First-principles data

formula & space group & measured & functional & remark & result \\
\hline
double perovskite barium zinc tungstate & - & - & PBEsol & - & electronic part of the relative permittivity (εel) 5.01 \\
AgHfF6 & Fm-3m, #225 & - & r2SCAN and HSE06 & has imaginary modes & electronic part of the relative permittivity (εel) 2.16; refractive index 1.47; optical anisotropy Δn 0.000; sub-gap reflectivity R 0.036; electronic polarizability αe 9.87 Å³ per formula unit; frequency of the highest polar LO mode 618 cm-1 \\
AgBi2F12 & P-1, #2 & - & HSE06 & - & electronic part of the relative permittivity (εel) 2.65; refractive index 1.63; optical anisotropy Δn 0.078; sub-gap reflectivity R 0.057; electronic polarizability αe 18.1 Å³ per formula unit \\
Ag3VTe4 & P-43m & - & r2SCAN and r2SCAN+rVV10 & - & electronic part of the relative permittivity (εel) 8.23; vibrational part of the static dielectric constant 1.04; refractive index 2.87; optical anisotropy Δn 0.000; sub-gap reflectivity R 0.233; electronic polarizability αe 42.5 Å³ per formula unit \\
Hf7ZrO16 & P-1, #2 & - & HSE06 & - & electronic part of the relative permittivity (εel) 4.30; refractive index 2.07; optical anisotropy Δn 0.076; sub-gap reflectivity R 0.122; electronic polarizability αe 34.7 Å³ per formula unit \\
MnC6H2O4N2·2H2O & P-1, #2 & - & r2SCAN+rVV10 and HSE06 & - & electronic part of the relative permittivity (εel) 2.85; vibrational part of the static dielectric constant 1.93; refractive index 1.69; optical anisotropy Δn 0.373; sub-gap reflectivity R 0.065; electronic polarizability αe 17.9 Å³ per formula unit \\
MnCrSbF6 & C2/c & - & HSE06 & - & electronic part of the relative permittivity (εel) 2.61; refractive index 1.62; optical anisotropy Δn 0.087; sub-gap reflectivity R 0.055; electronic polarizability αe 12.2 Å³ per formula unit \\
Sr4Hf3Si(BO3)8 & R-3, #148 & - & r2SCAN & - & electronic part of the relative permittivity (εel) 3.09; lowest zone-center optical phonon frequency 31 cm-1; max. Gamma-point phonon frequency (incl. LO/TO splitting) 1420 cm-1 \\
Gd2MoO6 & C2/c & - & PBEsol+U & - & electronic part of the relative permittivity (εel) 5.12; vibrational part of the static dielectric constant 14.8; refractive index 2.26; optical anisotropy Δn 0.092; sub-gap reflectivity R 0.150; electronic polarizability αe 16.1 Å³ per formula unit \\
lithium metatantalate & Pnma, #62 & LiTaO3 (R3c): electronic permittivity 4.497 (single crystal, in the basal plane, 300 K, polarized infrared reflectivity), refractive index 2.176 (single crystal, n0), size of the birefringence 0.002 (stoichiometric composition) & HSE06 & - & electronic part of the relative permittivity (εel) 4.28; refractive index 2.07; optical anisotropy Δn 0.404; sub-gap reflectivity R 0.121; electronic polarizability αe 6.32 Å³ per formula unit \\
SrCu2S2 & Pnma, #62 & - & HSE06 & - & electronic part of the relative permittivity (εel) 6.76; refractive index 2.60; optical anisotropy Δn 0.100; sub-gap reflectivity R 0.197; electronic polarizability αe 14.1 Å³ per formula unit \\
Bi2Ti2O7 & Fd-3m & - & HSE06 & - & electronic part of the relative permittivity (εel) 6.64; refractive index 2.58; optical anisotropy Δn 0.000; sub-gap reflectivity R 0.194; electronic polarizability αe 21.4 Å³ per formula unit \\
Cu2CdSiTe2S2 & Fmm2, #42 & - & r2SCAN & - & electronic part of the relative permittivity (εel) 8.75; vibrational part of the static dielectric constant 3.08; refractive index 2.96; optical anisotropy Δn 0.195; sub-gap reflectivity R 0.245; electronic polarizability αe 32.1 Å³ per formula unit \\
Mg4ZnO5 & C2/m, #12 & - & r2SCAN & - & electronic part of the relative permittivity (εel) 3.28; vibrational part of the static dielectric constant 8.50; refractive index 1.81; optical anisotropy Δn 0.006; sub-gap reflectivity R 0.083; electronic polarizability αe 9.67 Å³ per formula unit \\
yttrium cyanamide & C2/m, #12 & - & r2SCAN & - & electronic part of the relative permittivity (εel) 4.21; vibrational part of the static dielectric constant 6.46; refractive index 2.05; optical anisotropy Δn 0.678; sub-gap reflectivity R 0.119; electronic polarizability αe 17.3 Å³ per formula unit \\
Rb2Li14Pb3O14 & Immm, #71 & - & HSE06 & - & electronic part of the relative permittivity (εel) 3.32; refractive index 1.82; optical anisotropy Δn 0.063; sub-gap reflectivity R 0.085; electronic polarizability αe 38.7 Å³ per formula unit \\
hexagonal La2O3 & P-3m1 & electronic permittivity 4 (from refractive index squared) & r2SCANh & - & electronic part of the relative permittivity (εel) 4.24; lowest zone-center optical phonon frequency 103 cm-1; max. Gamma-point phonon frequency (incl. LO/TO splitting) 569 cm-1 \\
AgSnF5 & C2/c & - & r2SCAN & has imaginary modes & electronic part of the relative permittivity (εel) 2.35; vibrational part of the static dielectric constant 3.77; refractive index 1.53; optical anisotropy Δn 0.057; sub-gap reflectivity R 0.044; electronic polarizability αe 8.56 Å³ per formula unit \\
Cu2O & Cmcm & Cu2O (Pn-3m): electronic permittivity 6.46, refractive index 2.787 (at 589 nm) & HSE06 & - & electronic part of the relative permittivity (εel) 5.90; refractive index 2.43; optical anisotropy Δn 0.080; sub-gap reflectivity R 0.174; electronic polarizability αe 5.80 Å³ per formula unit \\
Zn(NH3)CO3 & Pna21, #33 & - & HSE06 & - & electronic part of the relative permittivity (εel) 2.37; refractive index 1.54; optical anisotropy Δn 0.082; sub-gap reflectivity R 0.045; electronic polarizability αe 6.83 Å³ per formula unit \\
CaZn3F8 & Cm & - & r2SCAN & - & electronic part of the relative permittivity (εel) 2.24; vibrational part of the static dielectric constant 5.47; refractive index 1.50; optical anisotropy Δn 0.006; sub-gap reflectivity R 0.040; electronic polarizability αe 11.0 Å³ per formula unit \\
RbScHBP2O9 & P-1, #2 & - & r2SCAN & - & electronic part of the relative permittivity (εel) 2.66; vibrational part of the static dielectric constant 4.00; refractive index 1.63; optical anisotropy Δn 0.030; sub-gap reflectivity R 0.057; electronic polarizability αe 15.8 Å³ per formula unit \\
HfSiO4 & I41/amd & HfSiO4 (phase not stated): electronic permittivity 3.8 & PBEsol & - & electronic part of the relative permittivity (εel) 4.00; lowest zone-center optical phonon frequency 135 cm-1; max. Gamma-point phonon frequency (incl. LO/TO splitting) 1084 cm-1 \\
Ca2ZnBi2 & Cmc21 & - & r2SCAN and r2SCAN+rVV10 & - & electronic part of the relative permittivity (εel) 14.4; vibrational part of the static dielectric constant 8.90; refractive index 3.79; optical anisotropy Δn 0.067; sub-gap reflectivity R 0.340; electronic polarizability αe 28.4 Å³ per formula unit \\
MgBeSn2As4 & I-4, #82 & - & B3LYP & - & electronic part of the relative permittivity (εel) 10.75; lowest zone-center optical phonon frequency 81 cm-1; max. Gamma-point phonon frequency (incl. LO/TO splitting) 462 cm-1 \\
double perovskite Eu2MgIrO6 & - & - & HSE06 & - & electronic part of the relative permittivity (εel) 6.34; refractive index 2.52; optical anisotropy Δn 0.349; sub-gap reflectivity R 0.186; electronic polarizability αe 18.2 Å³ per formula unit \\
PbTaF7 & P21/m, #11 & - & r2SCAN & - & electronic part of the relative permittivity (εel) 2.85; vibrational part of the static dielectric constant 16.2; refractive index 1.69; optical anisotropy Δn 0.038; sub-gap reflectivity R 0.065; electronic polarizability αe 11.1 Å³ per formula unit \\
Ba2NdRuO6 & C2/m, #12 & - & HSE06 & - & electronic part of the relative permittivity (εel) 5.04; refractive index 2.24; optical anisotropy Δn 0.011; sub-gap reflectivity R 0.147; electronic polarizability αe 21.1 Å³ per formula unit \\
Tm(OH)2Cl & P21/m, #11 & - & r2SCAN and r2SCAN+rVV10 & - & electronic part of the relative permittivity (εel) 3.31; vibrational part of the static dielectric constant 5.98; refractive index 1.82; optical anisotropy Δn 0.069; sub-gap reflectivity R 0.085; electronic polarizability αe 7.00 Å³ per formula unit \\
CaMg(PO4)F & C2/c & refractive index 1.594 (isokite, at 589 nm, monoclinic) & r2SCAN & - & electronic part of the relative permittivity (εel) 2.62; vibrational part of the static dielectric constant 10.7; refractive index 1.62; optical anisotropy Δn 0.032; sub-gap reflectivity R 0.056; electronic polarizability αe 7.62 Å³ per formula unit \\
BaY2Te4 & Pnma & - & r2SCAN and r2SCAN+rVV10 & - & electronic part of the relative permittivity (εel) 7.51; vibrational part of the static dielectric constant 7.41; refractive index 2.74; optical anisotropy Δn 0.078; sub-gap reflectivity R 0.217; electronic polarizability αe 40.4 Å³ per formula unit \\
SrCo2(PO4)2 & P-1, #2 & - & r2SCAN+U and HSE06 & - & electronic part of the relative permittivity (εel) 2.70; vibrational part of the static dielectric constant 3.95; refractive index 1.64; optical anisotropy Δn 0.040; sub-gap reflectivity R 0.059; electronic polarizability αe 15.3 Å³ per formula unit \\